Computed values

calcium thiosilicate (Ca<sub>2</sub>SiS<sub>4</sub>) (P2<sub>1</sub>) by an estimate of Ce³⁺'s light (PBEsol ΔSCF and a learned potential's force constants) -> estimated Stokes shift of Ce³⁺ 0.44 eV, estimated width of each of Ce³⁺'s two emission bands at 300 K 258 meV
TlLaP<sub>2</sub>S<sub>6</sub> (P2<sub>1</sub>/c) by an estimate of Ce³⁺'s light (PBEsol ΔSCF and a learned potential's force constants) -> estimated Stokes shift of Ce³⁺ 0.29 eV, estimated width of each of Ce³⁺'s two emission bands at 300 K 210 meV
norsethite barium magnesium carbonate (R-3c) by an estimate of Ce³⁺'s light (PBEsol ΔSCF and a learned potential's force constants) -> estimated Stokes shift of Ce³⁺ 0.28 eV, estimated width of each of Ce³⁺'s two emission bands at 300 K 212 meV